Within r2SCAN+rVV10, poitevinite (CuSO₄·H₂O) is found to have a volume of 9.6 Å³ per atom. Experiment gives CuSO4·H2O (P-1) a volume of 9.69 Å³/atom (100 K, diffraction).
Within SCAN0, trigonal La₃LuS₆ (P3m1, #156) is found to have a volume of 25.5 Å³ per atom.
triclinic C₄Br₄S₃ (P1̄, #2) was studied in rVV10, where its volume equals 22.3 Å³ per atom.
Within r2SCAN, cubic ScMnZn₄ (F4̄3m, #216) is found to have a volume of 15.3 Å³ per atom.